DFT results

* A15 V3Sn in Pm-3n: PET-OMat-S (machine-learned potential) V/N 15.3 Å3/atom; vs measured: volume 15.23 Å³/atom (diffraction)